{"formula": "Li2MgSiO4", "sg": "P21/c", "xc": "a hybrid's calculation of manganese's light (HSE06 ΔSCF on r2SCAN+U's structure, scaled to measurement)", "Eem(Mn²⁺) [eV]": 2.27}
{"formula": "Mg2PdH2", "sg": "I4/mmm, No. 139", "xc": "DFT-PBEsol", "E_form [eV per atom]": -0.31}